First-principles data

- tetragonal Bi2O2Se (I4/mmm, No. 139): GGA-PBEsol (remark: doubtful) in-plane (⊥ c) lattice thermal conductivity at 300 K 3.447 W m⁻¹ K⁻¹; vs experiment: thermal conductivity 1.74 W/(m K) (single crystal, in the basal plane, 300 K, frequency-domain thermoreflectance)